We ran PET-OMat-S (machine-learned potential) on NiCo₄Pd (space group #156) and found that its average volume per atom is 11.7 Å³ per atom.
When Mg3ZnO4 (space group Pmn21) is calculated with HSE06, the average volume per atom is 11.8 Å³ per atom.
We ran r²SCAN+rVV10 shifted to the HSE06 gap on NaTlIn₂Cl₄ (space group #10) and found that its n_∞ is 2.12, its electronic dielectric constant is 4.51, its index of refraction n for 589 nm light is 2.35, its long-wavelength birefringence is 0.018, its birefringence (λ = 589 nm) is 0.087 and its direct optical absorption onset E_onset at 1 μm⁻¹ is 2.13 eV.
When Ti₂Ni₈IrPtAl₄ (space group #123) is calculated with r2SCAN, the formation energy from the elements is -0.63 eV per atom.
When C₂₂H₂₆Cl₂N₆Pd (space group #2) is calculated with r²SCAN+rVV10, the conduction-band effective mass is 14.00 m0.
When NaPbVO₅ (space group #15) is calculated with r2SCAN, the hole effective mass at 2° from the c axis is 1.6 m0, the hole effective mass along [010] is 3.9 m0 and the m_h* (2° from a*) is 7.1 m0.
We ran r2SCAN on Y₆P₂SeS₃ (space group #12) and found that its reflectivity for light of wavelength 450 nm is 15 %, its reflectivity for light of wavelength 550 nm is 8 %, its reflectivity for light of wavelength 633 nm is 59 % and its reflectivity for light of wavelength 650 nm is 65 %.
We ran r2SCAN on TiRuSi (space group #189) and found that its average volume per atom is 14.2 Å³ per atom. Measurements on TiRuSi (Ima2) find a volume of 14.16 Å³/atom (diffraction).
When Zr₂Pd₂InBi (space group #122) is calculated with r²SCAN+SOC, the r2SCAN band gap with spin-orbit coupling is 0.47 eV.
We ran r2SCAN on NiPd₆Sn (space group #123) and found that its shortest Ni–Pd bond length is 2.71 Å, its first-neighbor distance r(Pd–Pd) is 2.71 Å and its shortest Pd–Sn bond length is 2.81 Å.
We ran r²SCAN+rVV10 on HfTeSe (space group #11) and found that its imaginary part of the interband dielectric function at 0.5 eV is 0.17, its imaginary part of the interband dielectric function at 0.75 eV is 0.46, its imaginary part of the interband dielectric function at 1 eV is 1.1, its imaginary part of the interband dielectric function at 1.25 eV is 4.0, its imaginary part of the interband dielectric function at 1.5 eV is 13 and its imaginary part of the interband dielectric function at 2 eV is 20.
When Be₃Hg₂ZnTe₆ (space group #156) is calculated with SevenNet-l3i5+D3(BJ) (machine-learned potential), the formation energy from the elements is -0.18 eV per atom.
We ran HSE06 on HgAlSbTe (space group #25) and found that its calculated smallest direct band-gap energy E_g,dir is 0.30 eV.
When InGaPaCl6 (space group P-31c) is calculated with r²SCAN+rVV10, the conduction-band effective mass is 39.00 m0.
We ran EV93 on BaMnSO (space group #11) and found that its maximum site-projected spin moment is 3.918 μ_B.
We ran HSE06+BSE on a nanosheet of Bi₂S₂Te (space group #166) (1L) and found that its lowest direct exciton binding energy is 0.294 eV and its lowest dipole-allowed exciton energy is 1.613 eV.
When V deposited on AlAs(110) is calculated with r2SCAN, the interfacial energy σ is 0.620 J m⁻².
When Fe₃Ir₅ (space group #65) is calculated with r²SCAN+DMFT at 600 K with a fixed double counting, the magnetic-ion PDOS normalized to the total DOS at the poorer DMFT gap edge (0 when the gap is absent or determined by a wide band) is 0.00 %.
When FePt₂Ni (space group #10) is calculated with LDA, the near-Fermi-level density of states (DOS, window half-width ≈ 0.2 eV) is 0.955 states/eV per atom, the ⟨v_F⟩ is 3.387 10⁵ m/s, the electron spin polarization in an energy window around E_F is -59.20 % and the maximum site-projected spin moment is 2.886 μ_B.
When MgGaAlTe₃Se (space group #1) is calculated with r2SCAN, the NLO coefficient d_powder is 37.0 pm/V, the max. d_SHG (all polarizations parallel) is 58.9 pm/V and the nonlinear optical Miller delta δ_M is 0.198 pm/V.
We ran r²SCAN+SOC on free holes in BiInTe (space group #62) (remark: The undoped crystal's own electrons and holes change the coefficient by 10 μV/K or more up to 10¹⁹ per cm³ at 600 K and up to 10²⁰ at 900 K, and the second set's often at heavier doping and lower temperature too. Those values, of which some even have their sign reversed, hang on the gap, and on giving electrons and holes the same relaxation time. r2SCAN usually makes a gap too narrow. HSE06 gives these bands a gap of 0.37 eV) and found that its Seebeck coefficient at 900 K and a carrier concentration of 1e+18 cm⁻³ is -93 uV/K, its Seebeck coefficient at 900 K and a carrier concentration of 1e+20 cm⁻³ is 203 uV/K and its Seebeck coefficient at 900 K and a carrier concentration of 1e+21 cm⁻³ is 68 uV/K.
When the (100) surface of Zr₂Ga₃ (space group #43) (ZrGa termination above Ga) is calculated with r2SCAN, the perpendicular relaxation of the outermost gallium atoms away from the slab's central plane is 0.01 Å and the perpendicular relaxation of the outermost zirconium atoms away from the slab's central plane is -0.15 Å.
When MgTa₂S₄ (space group #44) (absolute temperature 600 K) is calculated with r2SCAN, the median heat-carrier speed in the most thermally conductive direction is 2.6 km s⁻¹ and the median relaxation time of heat-carrying phonons along the highest-κ direction is 9.2 ps.
When Ga₄N₃As (space group #25) is calculated with GFN1-xTB (tight binding) (remark: without LO-TO splitting), the top zone-centre optical mode is 446 cm-1.
We ran r2SCAN on Tb3Mn2Co7 (space group R-3m) and found that its crystal density is 9.15 g/cm³, its decomposition energy (negative if stable) is 34 meV atom⁻¹ and its total DOS at the Fermi energy is 0.58 per eV per atom.
When BaAsPN4 (space group Cc) is calculated with r2SCAN, the lowest optical phonon frequency at Γ (imaginary shown as negative) is 85.38 cm-1, the average electronic part of the relative permittivity is 4.709 and the long-wavelength refractive index n_∞ averaged over polarisation directions is 2.170.
When Ca₃Cu₂Zn₂Sb₄ (space group #164) is calculated with AM05, the near-Fermi-level density of states (DOS, window half-width ≈ 0.4 eV) is 0.125 states/eV per atom.
We ran r2SCAN on Pd2P (space group Pnma) and found that its unscreened plasma frequency is 3.89 eV, its root mean square (RMS) electron velocity on the Fermi surface is 4.33 ×10⁵ m/s, its bulk resistivity × electron mean free path is 15.4 ×10⁻¹⁶ Ω m², its smallest intraband plasma frequency is 3.74 eV, its max. plasma freq. is 3.97 eV and its best-axis ρλ is 14.9 ×10⁻¹⁶ Ω m².
We ran r²SCAN+rVV10 on Tl₃LaNp₂Se₆ (space group #12) and found that its μ_0M is 0.25 T.
When ThFeAsN (space group #129) (absolute temperature 600 K) is calculated with r2SCAN, the upper cut-off frequency enclosing 50% of the integrated spectral thermal conductivity κ(ω) for 100 nm grains is 80 cm-1 and the upper cut-off frequency enclosing 90% of the integrated spectral thermal conductivity κ(ω) for 100 nm grains is 445 cm-1.
We ran r²SCAN+SOC on conduction electrons in La₃SiN₄F (space group #62) and found that its Seebeck coefficient at 600 K and a carrier concentration of 1e+18 cm⁻³ is -646 uV/K, its Seebeck coefficient at 600 K and a carrier concentration of 1e+19 cm⁻³ is -448 uV/K, its Seebeck coefficient at 600 K and a carrier concentration of 1e+20 cm⁻³ is -256 uV/K and its Seebeck coefficient at 600 K and a carrier concentration of 1e+21 cm⁻³ is -96 uV/K.
When Tl₂Co₃Br₈ (space group #12) is calculated with r²SCAN+U+rVV10 shifted to the HSE06 gap, the n_∞ is 2.04, the electronic dielectric constant is 4.14, the index of refraction n for 589 nm light is 2.11, the long-wavelength birefringence is 0.077, the birefringence (λ = 589 nm) is 0.094 and the Abbe value is 18.